DFT results

formula  symmetry  theory  lattice vibrational entropy at 50 K [J/(mol K)]  lattice vibrational entropy at 100 K [J/(mol K)]  lattice vibrational entropy at 200 K [J/(mol K)]  lattice vibrational entropy at 298 K [J/(mol K)]  lattice vibrational entropy at 600 K [J/(mol K)]  lattice vibrational entropy at 1000 K [J/(mol K)]  measured
trigonal TcK$_2$F$_6$  P$\bar{3}$m1, No. 164  r2SCAN  30.6  90.9  191.7  263.7  407.7  519.3  -
orthorhombic In$_2$Se$_3$  Imm2, No. 44  r²SCAN+rVV10  39.0  88.5  160.5  207.0  292.5  355.5  In2Se3 (R3m): standard entropy = 203.1 J/(mol K) (298.15 K, integrated measured heat capacity)
tetragonal Mg$_2$LaH$_7$  P4$_1$2$_1$2, No. 92  r2SCAN  7  27  69  107  212  318  -
Ca3Se2S  Immm  r²SCAN+rVV10  14.4  58.8  138.0  192.6  294.0  369.6  -